compound & space group & case & method & remark & result & measured \\
\hline
Ba1 Fe1 O6 Rh1 & #149 & at a temperature of 600 K & r2SCAN+U & - & frequency below which heat is carried in 100 nm grains (50%) 71 cm-1; frequency below which heat is carried in 100 nm grains (90%) 283 cm-1 & - \\
Ba1 Cr2 S4 & #59 & - & DFT (r2SCAN) & - & mean field temperature 128 K; Curie Weiss temperature 124 K & - \\
scheelite-type ZrGeO$_{4}$(001)/InSe(0001) [P6$_{3}$/mmc] interface & - & - & r2SCAN+rVV10 & - & work of separation 0.285 J/m²; shortest distance across 3.20 Å; interface dipole 0.00992 eV & - \\
WS$_{2}$/ZrSe$_{3}$ van der Waals heterostructure & - & - & r2SCAN+rVV10 & - & binding energy 17.1 meV/Å²; spacing 3.47 Å; interface dipole 0.0712 eV & - \\
O6 Pt1 Se2 & #205 & - & DFT (r2SCAN) & - & energy above hull 0.0 meV/atom; cohesive energy 3.81 eV/atom; density 5.93 g/cm³; formation energy with spin-orbit coupling -0.729 eV/atom & - \\
MnF3 & C2/c & - & r2SCAN+U & - & Curie temperature 144 K; mean field temperature 216 K; Curie Weiss temperature 216 K; magnon bandwidth 58 meV; spin wave stiffness 52 meV Å²; exchange stiffness 1.6 pJ/m & Curie-Weiss temperature 8 K \\
C2 Ta1 Zr1 & #166 & neutral Ta monovacancy, 32-atom simulation cell, with respect to the elemental phases & DFT (r2SCAN) & - & defect formation energy 5.85 eV & - \\
1L-h-BN in contact with Sb(0001) & - & - & r2SCAN+rVV10 with HSE06 band edges & - & electron barrier 3.039 eV; hole barrier 2.582 eV & - \\
hexagonal MoS$_{2}$(0001)/cubic PbS(111) heterostructure & - & - & r2SCAN+rVV10 with HSE06 band edges & - & valence offset (film less substrate) -1.16 eV & - \\
Fe1 La2 O6 Zn1 & #148 & at a temperature of 300 K & r2SCAN+U & - & frequency below which heat is carried (50%) 197 cm-1; frequency below which heat is carried (90%) 456 cm-1 & - \\
C1 Co1 Ga1 La2 & #123 & - & DFT (r2SCAN) & - & energy of formation -0.35 eV/atom & - \\
F6 Rh1 Ti1 & #2 & - & r2SCAN+U and HSE06 & - & static permittivity 7.0 & - \\
HfSnAs2 & P-6m2 & - & hybrid DFT (HSE06) & - & calculated band gap 0.00 eV & - \\
Ga1 Mn5 V6 & #71 & - & DFT (r2SCAN) & - & states at the Fermi level per eV per atom of its element (V 3d) 0.95; states at the Fermi level per eV per atom of its element (Mn 3d) 0.33; states at the Fermi level per eV per atom of its element (Ga 4s) 0.031; states at the Fermi level per eV per atom of its element (Ga 4p) 0.27 & - \\
Ba2 F6 Zn1 & #139 & interstitial H & r2SCAN with HSE06 band edges & - & transition level above valence band (+1/-1) 4.50 eV; transition level below conduction band (+1/-1) 2.83 eV & - \\
Hf1 O6 Sr2 Ti1 & #14 & neutral O monovacancy & DFT (r2SCAN) & - & change of the net moment by a vacancy 0.00 μB & - \\
La3NbO7 & Cmcm & (101) surface, ending in half a plane of O over O and O, from the bulk band edges & DFT (r2SCAN) & - & surface ionization energy 5.98 eV & - \\
Te1 V2 & #129 & neutral vanadium monovacancy, V-rich growth conditions, 2c site at fractional coordinates (0.25, 0.25, 0.81) & r2SCAN+rVV10 & - & unrelaxed formation energy 1.94 eV; change of net moment 2.9 μB & - \\
Ni1 V1 & #129 & - & WC & doubtful: it includes the strain energy of another functional's geometry & energy of formation -0.18 eV/atom & - \\
Co$_{2}$P (dicobalt phosphide) & #225 & - & DFT (r2SCAN) & - & volume 11.1 Å³/atom & Co2P (Pnma): volume 10.92 Å³/atom (diffraction) \\
Hf1 Mg1 P2 & #166 & - & DFT (r2SCAN) & - & elastic constant (C11) 186 GPa; elastic constant (C12) 48.3 GPa; elastic constant (C13) 58.9 GPa; elastic constant (C33) 158 GPa; elastic constant (C44) 54.0 GPa; elastic constant (C14) 9.2 GPa & - \\
Mg1 Pb1 Ra1 & #129 & - & hybrid DFT (HSE06) & - & calculated band gap 0.00 eV & - \\
Al3 Au2 Y3 & #189 & - & DFT (r2SCAN) & - & unscreened plasma energy of free electrons 3.98 eV; least unscreened plasma energy over polarisations 2.80 eV; lowest plasmon 13.72 eV; plasmonic quality −ε1/ε2 at 633 nm 0.64; sunlight absorbed by an opaque piece 35 %; daylight through a 10 nm film 31 % & - \\
Ca2 Hf1 Sb4 Y1 & #10 & - & r2SCAN+rVV10 & - & mean Bader basin volume (Ca) 14.8 Å³; mean Bader basin volume (Y) 16.5 Å³; mean Bader basin volume (Hf) 16.6 Å³; mean Bader basin volume (Sb) 42.6 Å³ & - \\
Hf3 N2 O3 & #63 & - & DFT (r2SCAN) & - & electronic permittivity by r2SCAN 5.01 & - \\
La2 Rh1 Si1 & #38 & - & DFT (r2SCAN) & - & field gradient Vzz (Rh) -11.6 ×10²¹ V/m²; field gradient's asymmetry (Rh) 0.08; field gradient Vzz (Si) -0.73 ×10²¹ V/m²; field gradient's asymmetry (Si) 0.94 & - \\
Au1 Cu1 K2 S2 & #12 & fixed K$_{2}$AuCuSe$_{2}$ cell & DFT (r2SCAN) & - & mean distance to the nearest neighbour 2.605 Å; mean distance from the S site to its 2 nearest neighbours 2.261 Å & - \\
SrTiO3 & R-3 & - & DFT-PBEsol & - & volume 13.0 Å³/atom & SrTiO3 (Pm-3m): volume 11.85 Å³/atom (diffraction) \\
Gd2SiI2 & P-3m1 & - & r2SCAN+rVV10 & - & field gradient Vzz (I) 1.38 ×10²¹ V/m²; field gradient's asymmetry (I) 0.08; quadrupole coupling size (I) 23.0 MHz; highest NQR line (I) 6.89 MHz & - \\
C6 Si5 Sn1 & #146 & - & SevenNet-0+D3(BJ) (machine-learned potential) & - & bulk modulus 214 GPa & - \\
Ba4 Ga1 O8 Sb1 & #65 & - & DFT (r2SCAN) & - & mean Bader charge (Ba) 1.55 e; mean Bader charge (Ga) 1.95 e; mean Bader charge (Sb) 2.98 e; mean Bader charge (O) -1.39 e & - \\
Al7 Cu5 Hf1 & #44 & - & DFT (r2SCAN) & - & elastic constant (C11) 239 GPa; elastic constant (C12) 81.3 GPa; elastic constant (C13) 65.1 GPa; elastic constant (C22) 241 GPa; elastic constant (C23) 74.8 GPa; elastic constant (C33) 270 GPa & - \\